First-principles data

[a learned potential, Reuss's bound at 300 K, on a structure that the potential relaxed and DFT didn't] CeTi2O6 in C2/m: MLFF Reuss bound on the bulk modulus at T = 300 K = 159.9 GPa
[a learned potential, Reuss's bound at 300 K, on a structure that the potential relaxed and DFT didn't] Cu₃Ge₄As₇ in C2, #5: MLFF Reuss bound on the bulk modulus at T = 300 K = 75.5 GPa
[a learned potential, Reuss's bound at 300 K, on a structure that the potential relaxed and DFT didn't] Ca₃Zn₆Ga₅ in Immm, #71: MLFF Reuss bound on the bulk modulus at T = 300 K = 53.4 GPa
[a learned potential, Reuss's bound at 300 K, on a structure that the potential relaxed and DFT didn't] MoNiB in Pnma, #62: MLFF Reuss bound on the bulk modulus at T = 300 K = 290 GPa
[PET-OMat, Reuss's bound at 300 K (on a structure that the potential relaxed and DFT didn't)] calcite-type CrBO₃: MLFF Reuss bound on the bulk modulus at T = 300 K = 192 GPa
[a learned potential, Reuss's bound at 300 K, on a structure that the potential relaxed and DFT didn't] TiZn₁₂ in I4/mmm, #139: MLFF Reuss bound on the bulk modulus at T = 300 K = 83.8 GPa
[a learned potential, Reuss's bound at 300 K, on a structure that the potential relaxed and DFT didn't] ZnV₂O₆ in Pbcn, #60: MLFF Reuss bound on the bulk modulus at T = 300 K = 149.1 GPa; vs expt.: ZnV2O6 (monoclinic ambient phase, C2/m): bulk modulus 129 GPa (300 K, high-pressure synchrotron powder XRD)
[a learned potential, Reuss's bound at 300 K, on a structure that the potential relaxed and DFT didn't] MgNiN in P42/mmc: MLFF Reuss bound on the bulk modulus at T = 300 K = 107.9 GPa
[a learned potential, Reuss's bound at 300 K, on a structure that the potential relaxed and DFT didn't] GdMgAg₂ in Fm3̄m, #225: MLFF Reuss bound on the bulk modulus at T = 300 K = 66.2 GPa
[a learned potential, Reuss's bound at 300 K, on a structure that the potential relaxed and DFT didn't] MgIr₂Ga in Fm3̄m, #225: MLFF Reuss bound on the bulk modulus at T = 300 K = 198 GPa
[a learned potential, Reuss's bound at 300 K, on a structure that the potential relaxed and DFT didn't] TaPdAu in Pnma, #62: MLFF Reuss bound on the bulk modulus at T = 300 K = 214.2 GPa
[PET-OMAD, Reuss's bound at 300 K (on a structure that the potential relaxed and DFT didn't)] Ba8PbGe3 in Pm: MLFF Reuss bound on the bulk modulus at T = 300 K = 20 GPa
[PET-OMat, Reuss's bound at 300 K (on a structure that the potential relaxed and DFT didn't)] Ca₂LaAlO₅ in P4mm, #99: MLFF Reuss bound on the bulk modulus at T = 300 K = 127 GPa
[a learned potential, Reuss's bound at 300 K, on a structure that the potential relaxed and DFT didn't] Ce3TiBi5 in P63/mcm: MLFF Reuss bound on the bulk modulus at T = 300 K = 63 GPa
[a learned potential, Reuss's bound at 300 K, on a structure that the potential relaxed and DFT didn't] Na2Sr2PbO5 in C2: MLFF Reuss bound on the bulk modulus at T = 300 K = 70.4 GPa
[a learned potential, Reuss's bound at 300 K, on a structure that the potential relaxed and DFT didn't] AlTaO₄ in C2/m, #12: MLFF Reuss bound on the bulk modulus at T = 300 K = 200.7 GPa
[a learned potential, Reuss's bound at 300 K, on a structure that the potential relaxed and DFT didn't] Dy₃Hg₃Sn₂ in Cmcm, #63: MLFF Reuss bound on the bulk modulus at T = 300 K = 65.1 GPa
[PET-OMAD, Reuss's bound at 300 K (on a structure that the potential relaxed and DFT didn't)] Zr3S in P-6m2: MLFF Reuss bound on the bulk modulus at T = 300 K = 97 GPa